Computed values

We ran r²SCAN+rVV10 on HgTe [F-43m] and found that its G_iso is 13.2 GPa, its isotropic Young's modulus is 36.1 GPa, its polycrystalline Poisson's ratio ν is 0.361, its single-crystal elastic constant C11 is 52.8 GPa, its single-crystal elastic constant C12 is 38.4 GPa and its single-crystal elastic constant C13 is 38.4 GPa. In experiments on HgTe (F-43m), the shear modulus is 14.6 GPa (290 K, Hill average from single-crystal stiffnesses), the Young's modulus is 39.4 GPa (290 K, Hill average from single-crystal stiffnesses), the Poisson's ratio is 0.344 (isotropic average of measured elastic constants), the C11 is 54.8 GPa (zincblende, 290 K) and the C12 is 36.6 GPa (zinc blende, 300 K).

We ran r2SCAN on Y3Ag2Al9 [Immm] and found that its intensity reflection coefficient at 450 nm is 59 %, its intensity reflection coefficient at 550 nm is 60 %, its intensity reflection coefficient at 633 nm is 60 % and its intensity reflection coefficient at 650 nm is 59 %.